Simulation summary

formula, space group, case, functional, remark, result, experiment
Zr₂N₂Se, "P6₃/mmc, no. 194", under biaxial strain of +0.5% in the (0001) plane, LDA, -, computed smallest direct gap 1.410 eV, -
HfO₂, "C2/m, no. 12", -, vdW-DF-cx, -, volume 14.3 Å³ per atom, HfO2 (P21/c): volume 11.53 Å³/atom (diffraction)
RaBe₂N₂, "I4/mcm, no. 140", -, r²SCAN shifted to the HSE06 gap, -, computed onset above band gap 0.58 eV; onset of direct absorption at 10 per μm 3.02 eV; direct absorption at 589 nm 0.66 per μm; efficiency of an ideal solar cell 0.5 μm thick by direct absorption 15.2 %, -
RbNa₂UBr₆, "R3, no. 146", -, r²SCAN+U, -, volume 35.3 Å³ per atom, -
TiCl4, P21/c, -, r²SCAN+rVV10, -, elastic constant (C46) -0.5 GPa, -
TbMnSi, P4/nmm, "(001) surface, ending in Tb over Si", r²SCAN, -, work function 2.66 eV, -
Ba2Mg6Zn, C2/m, -, r²SCAN, -, shear modulus 11.7 GPa; Young's modulus 30.6 GPa; Poisson ratio 0.30; density 3.03 g/cm³; hydrostatic bulk modulus 25.8 GPa; universal anisotropy index 0.73, -
OsSe₂Cl₁₂, "Fdd2, no. 43", -, r²SCAN+rVV10, -, energy above hull 0.0 meV/atom; cohesive energy 2.56 eV/atom; density 3.42 g/cm³; formation energy with spin-orbit coupling -0.583 eV/atom, -
Ca₄Ta₂O₉, "P2₁/c, no. 14", "Cl_O, atomic position 4e: 0.17, 0.17, 0.55", r²SCAN with HSE06 band edges, further charges may be stable, emission width at 300 K (hole capture at charge 0) 0.68 eV, -
Li3H2F, P-3m1, -, PBEsol+D3(BJ), doubtful: it includes the strain energy of another functional's geometry, energy of formation -1.34 eV per atom, -
HfAl4C5, R-3m, -, r²SCAN, -, density of states within about 0.2 eV of the Fermi level 0.416 states/eV per atom, -
RbMg₄Sb₃, "R-3m, no. 166", "Rbᵢ[0], 32 atoms per supercell", HSE06, doubtful, net spin moment of the cell 0.000 μB; largest spin moment on one atom 0.000 μB, -
FeNiAl2, P4/mmm, "(001) surface, ending in FeNi over 2 Al", r²SCAN, -, work function 4.30 eV, -
YSiF₇, "P2₁, no. 4", free holes, r²SCAN+SOC, "The holes are so heavy that they may hop rather than move in bands, which the calculation assumes", highest power factor over relaxation time (300 K) 3.4 ×10¹⁰ W/(m K² s); highest power factor over relaxation time (600 K) 5.0 ×10¹⁰ W/(m K² s); highest power factor over relaxation time (900 K) 6.7 ×10¹⁰ W/(m K² s), -
Cr₂RuN, "R3m, no. 160", -, r²SCAN, -, absorption of a small sphere in water (400 to 700 nm) 9.2 μm²/μm³; absorption of a small sphere in water (700 to 1350 nm) 3.1 μm²/μm³, -
Ba2AgAu4As3, P-4m2, on the lattice of Ba2AgAu4Sb3, PBEsol+D3(BJ), -, computed band gap 0.00 eV, -
CaMgZnAs₂, "P3m1, no. 156", -, r²SCAN, -, lattice thermal conductivity along a at 300 K by the Boltzmann equation in r2SCAN 4.81 W/(m K); lattice thermal conductivity along b at 300 K by the Boltzmann equation in r2SCAN 4.81 W/(m K); lattice thermal conductivity along c at 300 K by the Boltzmann equation in r2SCAN 3.23 W/(m K); free path beyond which half of the heat is carried at 300 K by the Boltzmann equation in r2SCAN 20.1 nm; mean lattice thermal conductivity with one isotope of each element at 300 K by the Boltzmann equation in r2SCAN 4.37 W/(m K); share of the heat-carrying phonons' scattering that is by four-phonon collisions at 300 K by the Boltzmann equation in r2SCAN 9.8 %, -
Mg2Sn3O8, P63mc, at 300 K, r²SCAN, -, frequency below which heat is carried (50%) 65 cm-1; frequency below which heat is carried (90%) 156 cm-1, -
ScHfAu₆, "C2/m, no. 12", -, r²SCAN, -, interband ε2 (0.5 eV) 59; interband ε2 (0.75 eV) 47; interband ε2 (1 eV) 39; interband ε2 (1.25 eV) 22; interband ε2 (1.5 eV) 16; interband ε2 (2 eV) 11, -
CsRbOsO₄, "I-4, no. 82", -, LDA, -, computed smallest direct gap 1.651 eV, -
CuNpO₄, "P2₁/c, no. 14", -, r²SCAN, -, elastic constant (C44) 61.8 GPa; elastic constant (C55) 33.9 GPa; elastic constant (C66) 110 GPa; elastic constant (C15) 18.3 GPa; elastic constant (C25) -18.8 GPa; elastic constant (C35) 1.5 GPa, -
SnSiC, "Cm, no. 8", -, r²SCAN, -, volume 16.8 Å³ per atom, -
CsBa₂ReO₆, "R-3, no. 148", -, r²SCAN, -, energy above hull 65 meV/atom; cohesive energy 5.31 eV/atom; density 6.21 g/cm³; formation energy with spin-orbit coupling -2.373 eV/atom, -
Al2Si2O7, C2/c, -, "r²SCAN (on a learned potential's structures, which DFT didn't relax again where its forces were small, with any size correction from that potential's own relaxations)", -, migration barrier for interstitial H in all three directions 1.05 eV, -